DFT results

layered LiCoO2 in R-3m by DFT-PBE => volume 8.2 Å³/atom; vs experiment: volume 8.06 Å³/atom (diffraction)
Pt₇AlSn₂ in No. 139 by DFT-r2SCAN => volume 17.5 Å³/atom
Mg₂Ge₂PN₃ in No. 5 by DFT-PBEsol => volume 13.7 Å³/atom
LaSc₂In₃ in No. 123 by SG4 => volume 24.2 Å³/atom
Ru₂CuAl₆ in No. 15, [010] axis strained uniaxially by -1.5% by DFT-PBEsol => volume 16.3 Å³/atom
Ba₆Ni₅O₁₅ in No. 155 by MACE-MPA-0 (machine-learned potential) => volume 14.4 Å³/atom
chalcopyrite silver gallium diselenide by r2SCAN+rVV10 => volume 24.5 Å³/atom; vs experiment: volume 24.26 Å³/atom (diffraction)
Zr₆Pt₇Al₁₆ in No. 225 by DFT-r2SCAN => volume 16.2 Å³/atom